Simulation summary

r²SCAN+rVV10 predicts that LaSn2Te4 in Cmcm, no. 63 has an unscreened free-carrier plasma energy ħω_p of 2.71 eV, a minimum unscreened plasma energy over polarizations of 2.09 eV, a lowest volume plasmon energy E_p of 0.93 eV, a width Δ(ħω) of the transparency band above the plasmon of 0.00 eV, a solar absorptance of an opaque sample of 56 % and a daylight transmittance of a 10 nm film of 22 %.
r²SCAN+rVV10 gives SrRhBi in P21/c, no. 14 a density of states at the Fermi level of 0.25 per eV per atom.
r²SCAN+SOC gives VIrPt2 in P4/mmm an orbital magnetic moment of vanadium with spins along the a axis of 0.021 μB.
r²SCAN+rVV10 predicts that Fe3GeTe2 in P63/mmc, no. 194 has an unscreened free-carrier plasma energy ħω_p of 3.24 eV, a minimum unscreened plasma energy over polarizations of 2.06 eV, a lowest volume plasmon energy E_p of 18.46 eV, a solar absorptance of an opaque sample of 51 %, a daylight transmittance of a 10 nm film of 26 % and a spectral width of the hyperbolic regime of 0.00 eV.
r²SCAN, from the optical spectrum gives Ca2Cu3Ga6 in R-3c a plasma frequency of the Drude term of 3.41 eV.
r2SCAN meta-GGA gives Cs2Sn2Ge2O7 in P-3m1, no. 164 an E_hull of 0.0 meV/atom, a crystal binding energy relative to isolated atoms of 4.54 eV/atom, a volumetric mass density of 4.97 g/cm³ and a heat of formation with spin-orbit effects included of -1.807 eV/atom.
r2SCAN meta-GGA predicts that La2AuAl in P4/mmm, no. 123 (remark: metallic, and in good metals electrons carry most of the heat) has a Pugh's ductility index (B/G) of 2.45, a longitudinal sound velocity of 3.47 km/s, a shear sound velocity of 1.79 km/s, a mean acoustic wave velocity of 2.00 km/s, a Debye temp. of 198 K and a minimal lattice thermal conductivity (k_min) of 0.43 W/(m·K).
r2SCAN meta-GGA predicts that a substitutional Si impurity at the C site (SiC) in MgHf2C in R3m, no. 160 (site fraction 1/7) has an energy of substitution of 2.68 eV.
r²SCAN with HSE06 band edges predicts that a Cu antisite on the In site (CuIn) in CuInHfS4 in Imma, no. 74 (growth conditions giving the lowest defect formation energy) has a defect formation energy of the -1 charge state for E_F at the valence band edge of 1.40 eV and a defect formation energy of the -2 charge state for E_F at the valence band edge of 2.45 eV.
HSE06+D3(BJ) predicts that BaMnAs in P4/nmm, no. 129 (remark: doubtful: it relaxed to a cell whose proportions differ from the given one's by over 8%; without LO-TO splitting) has a highest phonon wavenumber at q = 0 (without LO–TO splitting) of 221 1/cm.
r2SCAN meta-GGA gives SrRuRhAs2 in I-4m2, no. 119 a number of electrons in occupied 4d states per Ru atom of 7.4, an occupied Ru 4d band center relative to the Fermi level of -2.78 eV, a number of electrons in occupied 4d states per Rh atom of 8.3, an occupied Rh 4d band center relative to the Fermi level of -3.27 eV, a number of electrons in occupied 4s states per As atom of 1.7 and an occupied As 4s band center relative to the Fermi level of -12.06 eV.
r²SCAN+rVV10 gives rhombohedral CdCN2 (01-12) deposited on hexagonal MoSe2 (0001) a separation work of 0.380 J/m², a shortest nearest-neighbor distance across the interface of 3.11 angstrom and an interface dipole potential of 0.220 eV.
HSE12 predicts that A15 Mo3Sn in Pm-3n has a DOS near E_F (about ±0.2 eV) of 0.439 states/eV per atom.
r2SCAN meta-GGA predicts that NaCuMgF6 in P312, no. 149 has an electric field gradient (EFG) V_zz at fluorine nuclei of 11.8 ×10²¹ V/m² and an EFG asymmetry parameter η at the F site of 0.42.
r2SCAN meta-GGA gives ZnScGaO4 in Imma, no. 74 a root-mean-square displacement of Zn along one axis at 0 K of 0.041 angstrom, a root-mean-square displacement of Sc along one axis at 0 K of 0.041 angstrom, a root-mean-square displacement of Ga along one axis at 0 K of 0.037 angstrom and a root-mean-square displacement of O along one axis at 0 K of 0.052 angstrom.
r2SCAN meta-GGA gives NbMnSi in F-43m, no. 216 a net spin moment of 0.67 Bohr magnetons per atom.
r2SCAN meta-GGA gives Fe2RhSi in F-43m, no. 216 an average net Bader charge per Fe atom of 0.31 e, an average net Bader charge per Rh atom of -0.94 e and an average net Bader charge per Si atom of 0.32 e.
r2SCAN meta-GGA predicts that Ni12PtGa3 in P4/mmm, no. 123 has a shear modulus G of 89.6 GPa, a modulus of elasticity in tension of 235 GPa, a Poisson's ratio (μ) of 0.31, a volumetric mass density of 10.2 g/cm³, a B of 206 GPa and a universal elastic anisotropy index of 0.85.
r²SCAN+rVV10 gives C2H7O8P2Yb in P-1, no. 2 a net spin moment of 0.05 Bohr magnetons per atom.
r²SCAN+rVV10 predicts that CsLiPuBr6 in P-31c, no. 163 has an E_f of -1.73 eV/atom.
r2SCAN meta-GGA gives KSm(SO4)2 in P-1, no. 2 a conduction-band effective mass at 12° from [1−1−1] of 4.6 m_0, a conduction-band effective mass at 18° to the b direction of 6.0 m_0 and a conduction-band effective mass at 23° from [101] of 12 m_0.
r2SCAN meta-GGA predicts that RbAgPdF5 in Imma, no. 74 has an Ag 4d partial density of states at the Fermi level per eV per Ag atom of 0.72, a Pd 4d partial density of states at the Fermi level per eV per Pd atom of 0.51 and a F 2p partial density of states at the Fermi level per eV per F atom of 0.11.
HSE06 hybrid DFT predicts that CsFe2AuBr8 in C2/m, no. 12 has a computed bandgap of 2.15 eV.
r2SCAN meta-GGA predicts that gamma-UO3 in I41/amd, no. 141 has a volume of 15.0 Å³ per atom. In experiments on UO3 (Pm-3m), the volume is 17.82 Å³/atom (diffraction).